At the DFT-r2SCAN level, B2 Fe1 Rh3 Ru2 Ti2 (No. 55) shows a mean Bader charge (Ti) of 1.56 e, a mean Bader charge (Fe) of 0.56 e, a mean Bader charge (Ru) of -0.63 e, a mean Bader charge (Rh) of -0.70 e and a mean Bader charge (B) of -0.16 e.
According to r2SCAN with HSE06 band edges, a Sc antisite on the Li site in Li1 O2 Sc1 (No. 141) (remark: further charges may be stable) has a transition level above valence band (+2/+1) of 4.82 eV, a transition level below conduction band (+2/+1) of 0.93 eV, a transition level above valence band (+1/0) of 5.14 eV and a transition level below conduction band (+1/0) of 0.62 eV.
According to r2SCAN+U+rVV10, I6 Mn2 Ni1 (No. 12) has a site moments (Ni) of -1.54 μB and a site moments (Mn) of 4.61 μB.
At the DFT-r2SCAN level, a neutral U-site vacancy in Al8 Cu4 U1 (No. 139) (in the uranium-rich limit) shows a formation energy of 2.0 eV.
According to DFT-r2SCAN, In3 Ni2 Sr3 (No. 63) has an absorption of a small sphere in water (400 to 700 nm) of 29 μm²/μm³ and an absorption of a small sphere in water (700 to 1350 nm) of 6.8 μm²/μm³.
At the AFQMC on the volume (against r2SCAN+rVV10) level, Ca1 Mg2 P2 (No. 164) shows a correction by AFQMC to the volume of 0.1 %.
According to DFT-r2SCAN, Au1 C1 Nb2 (No. 166) has a resistivity times mean free path along worst axis of 17.4 ×10⁻¹⁶ Ω m².
At the DFT-r2SCAN level, Mg3Ga4Al7 (C2/m) shows a wavelength (dip in reflectance) of 620 nm and a reflectance (dip in reflectance) of 70 %.
At the r2SCAN+rVV10 level, Ag1 Cs1 I4 Zn1 (No. 11) shows a field gradient Vzz (Cs) of -1.93 ×10²¹ V/m², a field gradient's asymmetry (Cs) of 0.13, a quadrupole coupling size (Cs) of 0.160 MHz, a highest NQR line (Cs) of 0.034 MHz, a field gradient Vzz (Ag) of -6.71 ×10²¹ V/m² and a field gradient's asymmetry (Ag) of 0.97.
According to r2SCAN+rVV10, orthorhombic Sb₂S₃(100) deposited on cubic FeS₂(100) has a work of separation of 0.419 J/m², a shortest distance across of 2.40 Å and an interface dipole of -0.192 eV.
At the DFT-r2SCAN level, C1 Fe2 Ge2 Y2 (No. 12) shows a magnetic moment of 0.0 μB per atom.
At the DFT-r2SCAN level, a (101̄)-oriented Ge1 Sc6 Se2 Te3 surface (No. 12) (terminated by Sc over 2 Sc) shows an outer atoms move out from slab middle (Sc) of -0.41 Å.
According to DFT-r2SCAN, Ag3 Au1 Ca3 (No. 148) has a states at Fermi level with spin-orbit coupling of 0.39 per eV per atom.
According to r2SCAN+rVV10, Bi4 Mg2 Sr3 (No. 12) has a field gradient Vzz (Mg) of 0.31 ×10²¹ V/m², a field gradient's asymmetry (Mg) of 0.55, a quadrupole coupling size (Mg) of 1.51 MHz and a highest NQR line (Mg) of 0.430 MHz.
At the r2SCAN+U level, Au2 Ni1 O4 Pd1 (No. 12) shows a states at the Fermi level per eV per atom of its element (Ni 3d) of 0.013, a states at the Fermi level per eV per atom of its element (Pd 4d) of 0.17, a states at the Fermi level per eV per atom of its element (Au 5d) of 0.041 and a states at the Fermi level per eV per atom of its element (O 2p) of 0.044.
According to PBE0, In3AlO6 (R-3) has a volume of 12 Å³ per atom.
According to r2SCAN+rVV10, Tl2AgICl6 (C2/m) has a calculated least direct gap of 1.12 eV and a calculated band gap with spin-orbit coupling of 1.01 eV.
According to r2SCAN+U, Ag3 Fe1 O8 V2 (No. 15) has a volume of 13 Å³ per atom. Experimentally, it has a volume of 12.84 Å³/atom (293 K, diffraction).
According to DFT-HSE06, a N antisite on the Al site in ordered Sc₀.₅Al₀.₅N (No. 26) has a transition level above valence band (+2/0) of 1.47 eV, a transition level below conduction band (+2/0) of 2.76 eV, a transition level above valence band (0/-1) of 2.55 eV, a transition level below conduction band (0/-1) of 1.67 eV, a transition level above valence band (-3/-4) of 3.11 eV and a transition level below conduction band (-3/-4) of 1.12 eV.
At the vdW-DF-cx level, a neutral Sc antisite on the Hf site in Hf1 Sc1 Zr2 (No. 123) (32-atom supercell) shows a density of states within about 0.4 eV of the Fermi level of 1.439 states/eV per atom.
At the DFT (LDA) level, a neutral Ti-site vacancy in Al2 Ir1 Ru3 Ti2 (No. 123) (supercell size: 32 atoms, reference: pure elements) (remark: doubtful: it includes the strain energy of another functional's geometry) shows a formation energy of 5.6 eV.
At the DFT-r2SCAN level, Ge3 N4 (No. 220) (remark: without LO-TO splitting) shows a highest zone-center phonon of 857 cm⁻¹. When Ge3 N4 (Fd-3m) is measured, the highest zone-centre phonon is 856 cm⁻¹ (powder, Raman spectroscopy).
At the DFT-HSE06 level, BaSr3Cl8 (Pm-3m) shows a calculated least direct gap of 6.59 eV and a calculated band gap with spin-orbit coupling of 6.59 eV.
At the DFT-r2SCAN level, BaPt2In2 (C2/c) shows a formation energy of -0.8 eV per atom.
According to r2SCAN+U+rVV10, Co1 F7 Sn1 (No. 2) has a largest atomic moment of 2.97 μB, a magnetisation of 0.00 T and a lead of parallel spins over the best other order of -3 meV per magnetic atom.
At the TM level, Sb5 Se4 (No. 87) shows a density of states within about 0.2 eV of the Fermi level of 0.342 states/eV per atom.
At the rev-vdW-DF2 level, Pb2HgS2Cl2 (C2/m) shows a density of 6.207 g/cm³, a mean distance to the nearest neighbour of 2.723 Å, a lattice constant a of 14.23 Å, a lattice constant b of 4.183 Å, a β of the conventional cell of 125.3 ° and a mean distance from the Cl site to its 6 nearest neighbours of 3.247 Å.
At the DFT-r2SCAN level, Rh5Pt6In (Cmmm) shows a nearest neighbours (Rh–Rh) of 2.70 Å, a nearest neighbours (Pt–Pt) of 2.73 Å, a nearest neighbours (Rh–Pt) of 2.73 Å and a nearest neighbours (Rh–In) of 2.78 Å.
At the DFT-r2SCAN level, Hf3 Ni1 (No. 223) shows a field gradient Vzz (Hf) of 37.7 ×10²¹ V/m², a field gradient's asymmetry (Hf) of 0.00, a quadrupole coupling size (Hf) of 3071 MHz, a highest NQR line (Hf) of 658 MHz and a field gradient Vzz (Ni) of 0.00 ×10²¹ V/m².
At the optPBE-vdW level, a sheet of CoPtSe4 (P2/m) (3 layers) shows a density of states within about 0.2 eV of the Fermi level of 0.608 states/eV per atom.
At the DFT-r2SCAN level, C2 Rh1 Ta4 (No. 63) shows an absorption of a small sphere in water (400 to 700 nm) of 14 μm²/μm³ and an absorption of a small sphere in water (700 to 1350 nm) of 4.2 μm²/μm³.
At the optB88-vdW level, the (001) surface of Ca3RhCu (Pmmn) (12.9 Å film) shows a density of states within about 0.2 eV of the Fermi level of 0.415 states/eV per atom.